[hybrid DFT (HSE06)] Ra4LaIr3O12 [C2/m]: calculated bandgap = 1.29 eV
[r²SCAN+U] Nd2AlVO6 [P21/c] (remark: 4f levels left out): calculated bandgap = 1.40 eV
[hybrid DFT (HSE06)] CdC4O4·2H2O [P21/c]: calculated bandgap = 4.11 eV
[hybrid DFT (HSE06)] magnesium peroxide (MgO2) [Pnnm]: calculated bandgap = 5.81 eV [expt.: MgO2 (Pa-3): optical gap = 4.41 eV (nanostructure, UV-Vis absorption)]